{"compound": "hexagonal antiperovskite Ba₃SbN", "system": "point defect Va_{N}", "method": "r2SCAN+rVV10 with HSE06 band edges", "remark": "further charges may be stable", "emission FWHM at room temperature for hole capture in charge state +1 [eV]": 0.29}
{"compound": "KBe₄SbO₇", "space_group": "P6₃mc", "method": "hybrid DFT (HSE06)", "calculated band gap [eV]": 5.53}
{"compound": "MgGeF₆", "space_group": "Fm3̄m", "system": "electron carriers", "method": "r2SCAN + SOC", "absolute Seebeck coefficient S(T = 900 K) at doping level N = 1e+18 cm⁻³ [uV/K]": -571, "absolute Seebeck coefficient S(T = 900 K) at doping level N = 1e+19 cm⁻³ [uV/K]": -374, "absolute Seebeck coefficient S(T = 900 K) at doping level N = 1e+20 cm⁻³ [uV/K]": -187}
{"compound": "TaPtNi₂", "space_group": "P4/mmm", "method": "EAM (force field)", "bulk modulus B_0 [GPa]": 196}
{"compound": "Tl₂CuCo₃F₁₂", "space_group": "P1", "method": "hybrid DFT (HSE06)", "calculated min. direct gap [eV]": 1.85, "calculated E_g^SOC [eV]": 1.84}
{"compound": "BaPd(SeO₃)₂", "space_group": "C2/c", "method": "hybrid DFT (HSE06)", "calculated min. direct gap [eV]": 3.72, "calculated E_g^SOC [eV]": 3.40, "observed": "band gap = 2.15 eV (powder, diffuse reflectance absorption edge)"}
{"compound": "Ta₅Nb₂W₅(010)", "space_group": "C2/m", "method": "the study of adsorption in HSE06+D4 (starting from r2SCAN's structures)", "adsorption energy ΔE_O calculated with HSE06+D4 [eV]": -2.679}
{"compound": "Rb₄NaMg₃F₁₂", "space_group": "Im3̄m", "method": "DFT (r2SCAN)", "C_abs/V of a small sphere in water (400–700 nm) [μm²/μm³]": 0.14, "C_abs/V of a small sphere in water (700–1350 nm) [μm²/μm³]": 1.0}
{"compound": "Ti₃Rh₂Ir", "space_group": "P4/mmm", "method": "DFT (r2SCAN)", "mean Bader atomic volume of titanium [Å^3]": 9.4, "mean Bader atomic volume of rhodium [Å^3]": 19.8, "mean Bader atomic volume of iridium [Å^3]": 20.9}
{"compound": "TlCu₁₅ZnBe₇Ge₈Te₃₂", "space_group": "P1", "method": "HSEsol", "calculated density [g/cm3]": 6.01, "decomposition energy ΔE_d (compound minus competing phases) [meV per atom]": 33}
{"compound": "TaW₂Re", "space_group": "Fm3̄m", "method": "hybrid DFT (HSE06)", "calculated density [g/cm3]": 19.19, "decomposition energy ΔE_d (compound minus competing phases) [meV per atom]": 188}
{"compound": "CaBe2Ge2-type TbIr₂Si₂(100)", "system": "6.1-Å-thick slab", "method": "DFT-PBEsol", "net magnetic moment μ [μ_B/atom]": 1.16}